According to MACE-MPA-0 (a learned potential that was trained on PBE), at its own relaxed structure and not DFT's, rock-salt LiBr has a volume of 21 Å³ per atom. In experiments on LiBr (Fm-3m), the volume is 20.81 Å³/atom (diffraction). According to MS-B86bl, tetragonal TiNb2Cu [#99] has a volume of 16 Å³ per atom. According to r2SCAN, monoclinic Sr2InTcO6 [#14] has a volume of 13 Å³ per atom. According to MS0, trigonal Nb3CrAl2C2 [#156] has a volume of 14 Å³ per atom. At the SevenNet-l3i5 (machine-learned potential) level, L12 Ni3Sn [#221] shows a volume of 13 Å³ per atom. Experimentally, it has a volume of 13.03 Å³/atom (diffraction). According to r2SCAN+D3(BJ), 21H-SiC [#156] (-2% equibiaxial strain in (0001)) has a volume of 10 Å³ per atom. In the lab, unstrained SiC (24-layer polytype, R3m) shows a volume of 10.37 Å³/atom (diffraction). At the r2SCAN+rVV10 level, monoclinic Fr2(OH)Cl [#11] shows a volume of 29 Å³ per atom. According to LDA, tetragonal CsRbCa2AsSb [#99] has a volume of 36 Å³ per atom. According to r2SCAN+rVV10, trigonal TiPoTe [#156] has a volume of 29 Å³ per atom. At the r2SCAN level, rhombohedral Sc8CSe3S4 [#166] shows a volume of 18 Å³ per atom. According to PBEsol, tetragonal Ti5ZnGa2 [#139] has a volume of 15 Å³ per atom. At the r2SCAN level, hexagonal La2Mg12Pt7 [#174] shows a volume of 20 Å³ per atom.